Computed values

compound, symmetry, system, method, result, observed
NiIrO4, "Cmmm, orthorhombic", -, r²SCAN+U, density 8.42 g/cm^3; density of states at the Fermi energy 0.25 per eV per atom, -
galena (PbS), Fm-3m, -, HSE06, calculated minimum direct band gap 0.87 eV; calculated electronic band gap Eg with SOC included 0.37 eV, "smallest direct gap = 0.41 eV (rocksalt, 300 K), band gap = 0.41 eV (bulk)"
alpha-germanium selenide, "Pnma, orthorhombic", "nanosheet, 1-layer", HSE06@PBE, calculated bandgap energy 1.62 eV, "GeSe (Pnma): band gap = 1.26 eV (nanostructure, 4 layers, diffuse reflectance)"
rhenium trioxide (ReO3), "P6/mmm, hexagonal", -, r²SCAN, calculated bandgap energy 0.00 eV, "ReO3 (phase not stated): band gap = 0 eV (metallic, no gap)"